Experimental results

In the laboratory, HoOF (rhombohedral, R-3m, 18 atoms per cell, hexagonal axes) shows a unit-cell volume of 237.1 Å³.
According to lab measurements, As2S3 (P21/c, Z = 4, diffraction) has a unit-cell volume of 467.7 Å³.
In the laboratory, Rb2AgAu3I8 (C2/c, Z = 4, diffraction) shows a unit-cell volume of 2057 Å³.
According to lab measurements, Gd3Al2Ni6 (Im-3m, Z = 4, diffraction) has a unit-cell volume of 722.7 Å³.
In the laboratory, SrSi2B2O8 (Pnma, 52 atoms per cell, diffraction) shows a unit-cell volume of 576.1 Å³.
According to lab measurements, BiOCl (PbFCl type, P4/nmm, 6 atoms per cell) has a unit-cell volume of 111.4 Å³.
In the laboratory, FeSb (NiAs type, P63/mmc, 4 atoms per cell) shows a unit-cell volume of 73.23 Å³.
According to lab measurements, ThB4 (D1e, P4/mbm, 20 atoms per cell) has a unit-cell volume of 216.6 Å³.
According to lab measurements, KZn4P3 (R-3m, hexagonal axes, 24 atoms per cell, 200 K, diffraction) has a unit-cell volume of 484.5 Å³.
According to lab measurements, ThC (Fm-3m, 8 atoms per cell, diffraction) has a unit-cell volume of 195.7 Å³.
According to lab measurements, C9H6O7Yb (P-1, Z = 2, 295 K, diffraction) has a unit-cell volume of 497.2 Å³.
According to lab measurements, Sn2OSO4 (tetragonal, P-421c, Z = 8, X-ray diffraction) has a unit-cell volume of 1067 Å³.
According to lab measurements, Nb3Ir (Pm-3n, 8 atoms per cell, experimental value quoted from ICSD 640833) has a unit-cell volume of 135.4 Å³.
In the laboratory, Ba3YB3O9 (P63cm, 96 atoms per cell, diffraction) shows a unit-cell volume of 1346 Å³.
According to lab measurements, CaO (lime, cubic, Fm-3m, 8 atoms per cell) has a unit-cell volume of 110.5 Å³.
According to lab measurements, U2N3 (Sc2O3 type, Ia-3, 80 atoms per cell) has a unit-cell volume of 1215 Å³.
According to lab measurements, Y2Ni7 (rhombohedral 3R, Gd2Co7-type, R-3m, hexagonal axes, Z = 6, powder XRD) has a unit-cell volume of 768.3 Å³.
In the laboratory, FeGe (B20, P213, Z = 4, single crystal) shows a unit-cell volume of 103.7 Å³.
According to lab measurements, Mn3Sn2 (Pnma, 20 atoms per cell, X-ray powder diffraction) has a unit-cell volume of 356.6 Å³.
In the laboratory, Cr2Te3 (trigonal, Cr-deficient NiAs-type, P-31c, 20 atoms per cell, diffraction) shows a unit-cell volume of 485.5 Å³.
According to lab measurements, KNaNdNbO5 (P4/nmm, 18 atoms per cell, 295 K, powder XRD) has a unit-cell volume of 271.2 Å³.
In the laboratory, LiYbF4 (scheelite, I41/a, 24 atoms per cell, single crystal, X-ray diffraction) shows a unit-cell volume of 279 Å³.
In the laboratory, LuMnO3 (P63cm, Z = 6, diffraction) shows a unit-cell volume of 359.5 Å³.
In the laboratory, Tl2LiCrF6 (12L elpasolite, Cs2NaCrF6 type, R-3m, hexagonal axes, 60 atoms per cell, metastable high-pressure form) shows a unit-cell volume of 872 Å³.
According to lab measurements, KMnF3 (perovskite, Pm-3m, Z = 1, 298 K, cubic or pseudocubic cell) has a unit-cell volume of 73.56 Å³.
According to lab measurements, La3SiAgS7 (P63, Z = 2, 293 K, diffraction) has a unit-cell volume of 544.1 Å³.
According to lab measurements, CoH7C3NO6 (P63, Z = 6, 110 K, diffraction) has a unit-cell volume of 1128 Å³.
According to lab measurements, PrNiO2 (infinite-layer tetragonal, P4/mmm, Z = 1, 300 K, powder XRD) has a unit-cell volume of 51 Å³.
In the laboratory, LuMo6S8 (rhombohedral, R-3, Z = 3, hexagonal axes) shows a unit-cell volume of 796.1 Å³.
In the laboratory, Sn21Cl16(OH)14O6 (R32, 213 atoms per cell, hexagonal axes, X-ray diffraction) shows a unit-cell volume of 3827 Å³.
According to lab measurements, CdFe2O4 (spinel, Fd-3m, 56 atoms per cell, 293 K) has a unit-cell volume of 665.3 Å³.
According to lab measurements, ErZn5 (P6/mmm, 6 atoms per cell, diffraction) has a unit-cell volume of 105.2 Å³.